First-principles data

According to DFT (r2SCAN), Sc2ZrPd4Ge4 (space group Immm) has a plasma frequency of 3.07 eV, a root-mean-square Fermi velocity of 3.15 ×10⁵ m/s, an interconnect figure of merit ρλ of 18.5 ×10⁻¹⁶ Ω m², a lowest free-carrier plasma energy of 2.52 eV, a maximum plasma energy ħω_p of 3.55 eV and a resistivity × MFP along the best axis of 16.4 ×10⁻¹⁶ Ω m².
At the DFT (r2SCAN) level, ZnPtPdTi (space group I-4m2) shows an electric field gradient Vzz at Zn of -0.17 ×10²¹ V/m², an asymmetry parameter of the electric field gradient at Zn of 0.00, a magnitude of the Zn quadrupole coupling constant of 0.494 MHz and a maximum zinc nuclear quadrupole resonance (NQR) frequency of 0.148 MHz.
According to r2SCAN shifted to the HSE06 gap, Am4Pa2O11 (space group C2) has a principal index of refraction at λ = 589 nm with vibration direction 13° from c of 2.77, a refractive index along the b axis at 589 nm of 2.77 and a refractive index at 589 nm for light polarized at 31° to a of 3.21.
At the hybrid DFT (HSE06) level, huntite-type gadolinium iron borate (remark: in its own antiferromagnetic order) shows a net magnetization of 0.00 Bohr magnetons per atom.
At the r2SCAN+rVV10 level, AuGdBaTe3 (space group Cmcm) shows an a-axis electron effective mass of 0.30 mₑ, an electron m* (∥ b) of 1.1 mₑ and an effective mass of electrons along the crystallographic c axis of 4.3 mₑ.
According to r2SCAN+U (on a learned potential's structures, which DFT didn't relax again where its forces were small, with any size correction from that potential's own relaxations), brownmillerite-type FeMnCa2O5 (remark: here with no correction for the supercell's size) has an O vacancy migration barrier along the lowest-energy path of 1.34 eV.
According to r2SCAN+rVV10, SbCl3F2 (antimony trichloride difluoride) (space group I4) has an electron occupation of the 2p subshell per fluorine atom of 5.6 and a centre of gravity of the occupied F 2p states with respect to the top of the valence band of -3.64 eV.
At the DFT (r2SCAN) level, Cu4V (space group C2/m) (remark: not the ground state) shows a net magnetization of 0.00 Bohr magnetons per atom.
According to DFT-LDA, MnPtAu2 (space group P4/mmm) (remark: not the ground state) has an enthalpy of formation of -0.02 eV atom⁻¹.
According to r2SCAN+U, MnLa2CaO6 (space group R-3) has a C11 of 240 GPa, a C12 of 96.2 GPa, a C13 of 84.2 GPa, a C33 of 234 GPa, a C44 of 47.6 GPa and a C14 of -26.8 GPa.
At the DFT (r2SCAN) level, Zn3Au2Cu (space group Cmmm) shows a colour parameter L* of 88, a CIELAB red-green coordinate a* of 1, a yellowness (b*) of 8 and a chroma C* of 8.
According to DFT (r2SCAN), an arsenic-for-silicon substitution (As_{Si}) in HfSiO4 glass (mean over sites, Fermi level at the valence band's top, against black As and Si) (remark: the same calculation in HSE06 failed its lab check; a learned potential made the glass) has an E_f (q = +1) of 3.56 eV, an E_f (q = 0) of 6.26 eV and an E_f (q = -1) of 7.41 eV.
According to DFT (r2SCAN), KCd2AtO6 (space group R3) has an enthalpy of formation of -0.90 eV atom⁻¹.
According to DFT (r2SCAN), Ni2Si (dinickel silicide) (space group P4/nmm) has a reflectivity for light of wavelength 450 nm of 54 %, a reflectivity for light of wavelength 550 nm of 54 %, a reflectivity for light of wavelength 633 nm of 55 % and a reflectivity for light of wavelength 650 nm of 56 %.
According to DFT (r2SCAN), GaFe6Ge (space group P-6m2) has a plasma frequency of 4.51 eV, a root-mean-square Fermi velocity of 4.29 ×10⁵ m/s, an interconnect figure of merit ρλ of 12.1 ×10⁻¹⁶ Ω m², a lowest free-carrier plasma energy of 4.01 eV, a maximum plasma energy ħω_p of 5.36 eV and a resistivity × MFP along the best axis of 9.32 ×10⁻¹⁶ Ω m².
According to r2SCAN with spin–orbit coupling, holes in SrTi(AsO4)2 (space group C2/m) has a S (300 K, doping 1e+18 cm⁻³) of 704 μV/K, a S (300 K, doping 1e+19 cm⁻³) of 506 μV/K, a S (300 K, doping 1e+20 cm⁻³) of 309 μV/K and a S (300 K, doping 1e+21 cm⁻³) of 122 μV/K.
According to r2SCAN+rVV10, Te3Se (space group C2/m) has a Fermi-level density of states g(EF) in the presence of SOC of 0.50 per eV per atom.
According to DFT (r2SCAN), LaPtAl2Si (space group I4mm) has a plasma frequency of 3.89 eV, a root-mean-square Fermi velocity of 6.74 ×10⁵ m/s, an interconnect figure of merit ρλ of 22.5 ×10⁻¹⁶ Ω m², a lowest free-carrier plasma energy of 3.85 eV, a maximum plasma energy ħω_p of 3.92 eV and a resistivity × MFP along the best axis of 21.2 ×10⁻¹⁶ Ω m².
At the revPBE level, A15 V3Ir (space group Pm-3n) shows a lattice parameter a of 4.803 Å. Experiment gives it a = 4.785 Å (Cr3Si type).
According to hybrid DFT (HSE06), InAg2Ca (space group Fm-3m) (at 1.5 GPa) has a lowest optical phonon frequency at Γ (imaginary shown as negative) of 71.26 cm⁻¹.
According to TM, In6PAs3Sb2 (space group P-4m2) has an atomic volume of 29.7 Å³/atom.
According to r2SCAN with spin–orbit coupling, holes in Al3O7P (space group R3m) has a S (900 K, doping 1e+18 cm⁻³) of 860 μV/K, a S (900 K, doping 1e+19 cm⁻³) of 662 μV/K, a S (900 K, doping 1e+20 cm⁻³) of 464 μV/K and a S (900 K, doping 1e+21 cm⁻³) of 267 μV/K.
According to DFT (r2SCAN), PtPd9Sc2 (space group P4/mmm) has an unscreened Drude plasma energy of 3.76 eV, a minimum unscreened plasma energy over polarizations of 2.50 eV, a first (lowest) plasmon energy of 8.69 eV, a total solar absorptance of an opaque surface of 39 %, a daylight transmission at 10 nm thickness of 20 % and a spectral width of the hyperbolic regime of 0.00 eV.
According to hybrid DFT (HSE06), MoScCa2O6 (space group P21/c) has a high-frequency dielectric constant ε∞ of 4.69, a refractive index (RI) of 2.17, a double refraction of 0.037, a normal-incidence reflectance below the band gap of 0.136 and an electronic polarizability of 15.9 Å³ per formula unit.
According to DFT (r2SCAN), Cu2CaO3 (space group Cmmm) has a magnetic ordering temperature in the mean-field approximation of 481 K, an asymptotic Curie temperature of -293 K, a bandwidth of the spin-wave dispersion of 438 meV and a maximum magnon velocity of 210 km s⁻¹.
At the DFT (r2SCAN) level, SbAs3Te6 (space group P21/m) (+2.4% biaxial strain in the (001) plane) shows a CBM effective mass of 0.18 mₑ.
According to PET-OMAD-S (machine-learned potential), Hf2TiN3 (space group Immm) has a lowest optical phonon frequency at Γ (imaginary shown as negative) of 135.7 cm⁻¹.
According to hybrid DFT (HSE06), Mg2CaSrF8 (space group I-4) has a high-frequency dielectric constant ε∞ of 2.01, a refractive index (RI) of 1.42, a double refraction of 0.004, a normal-incidence reflectance below the band gap of 0.030 and an electronic polarizability of 9.59 Å³ per formula unit.
At the DFT (r2SCAN) level, In6MgCa5 (space group Immm) shows an atomic volume of 27.3 Å³/atom.
According to r2SCAN+U, scaled to measurement, ilmenite magnesium metastannate has a photoluminescence (PL) emission energy of divalent manganese from r2SCAN with a Hubbard U correction of 1.93 eV.
According to r2SCAN with spin–orbit coupling, Rb4V6O24Te3 (space group R-3c) has a spin-orbit-induced spin splitting in the valence band of 0.00 meV, a valence-band linear Rashba/Dresselhaus spin-splitting coefficient of 0.00 eV Å, a CB spin splitting of 0.00 meV and a spin-splitting strength α in the conduction band of 0.00 eV Å.
According to DFT-LDA, CO2 (carbon dioxide) (space group Pbcn) (at 6 GPa) has an atomic volume of 10.2 Å³/atom. In the lab, CO2 (Pa-3) at ambient pressure shows a volume of 14.82 Å³/atom (150 K, diffraction).